{"formula": "LaP5", "sg": "P21/m", "xc": "r2SCAN + SOC", "r2SCAN+SOC band gap [eV]": 0.10}
{"formula": "Al2B2Mn5", "sg": "Cmce, No. 64", "xc": "PBEsol+DMFT at 600 K with a fixed double counting", "spectral weight on magnetic ions normalised to the total at the poorer edge of the DMFT energy gap, assigned 0 if there is no gap or a broad band sets it [%]": 0.00, "DMFT average long-lived local moment per Mn atom [μB]": 1.53}
{"formula": "Ba2Cl2CuO2", "sg": "I4/mmm, No. 139", "xc": "DFT (PBEsol)", "mean atomic volume [Å3/atom]": 19}
{"formula": "CoNiPd2", "sg": "Fm-3m", "xc": "PBEsol+DMFT at 600 K with a fixed double counting", "spectral weight on magnetic ions normalised to the total at the poorer edge of the DMFT energy gap, assigned 0 if there is no gap or a broad band sets it [%]": 0.00, "DMFT average long-lived local moment per Co atom [μB]": 1.93}
{"formula": "Ag6MgZn12", "sg": "R-3m, No. 166", "xc": "DFT (r2SCAN)", "volume-normalised absorption cross-section of a small spherical particle in water over 400–700 nm [μm²/μm³]": 8.3, "volume-normalised absorption cross-section of a small spherical particle in water over 700–1350 nm [μm²/μm³]": 3.5}
{"formula": "ordered Cd0.25Zn0.75O", "sg": "P-4m2, No. 115", "xc": "WC", "computed E_gap [eV]": 0.2, "expt.": "Cd0.25Zn0.75O (alloy, P63mc): band gap = 2.46 eV (film, near-band-edge luminescence)"}
{"formula": "zircon-type yttrium orthoarsenate", "xc": "GW (G0W0 from r2SCAN)", "computed direct gap Eg^dir [eV]": 7.19, "quasiparticle renormalization factor Z at the VBM": 0.78, "Z factor at the conduction band edge": 0.84, "computed E_gap with SO coupling [eV]": 7.19, "computed lowest direct energy gap with spin–orbit effects [eV]": 7.19}
{"formula": "high-temperature yttrium tetrahydroborate", "xc": "r2SCANh", "computed E_gap [eV]": 5.8}